First-principles data

Crystal & Space group & Case & Method & Mean atomic volume [A^3/atom] & experimental value \\
\hline
MgSrSi2O6 & C2/c & - & r²SCAN & 13.5 & - \\
tetragonal InTlTe2 & I4/mcm & under 1.5 GPa pressure & PET-OMAD-S (machine-learned potential) & 29.9 & InTlTe2 (I4/mcm) at ambient pressure: volume 32.28 Å³/atom (diffraction) \\
AlCuNi & Imma & under 4.5 GPa pressure & EAM (force field) & 13.2 & - \\
zincblende ScN & - & - & SevenNet-0 (machine-learned potential) & 14.7 & ScN (Fm-3m): volume 11.46 Å³/atom (diffraction) \\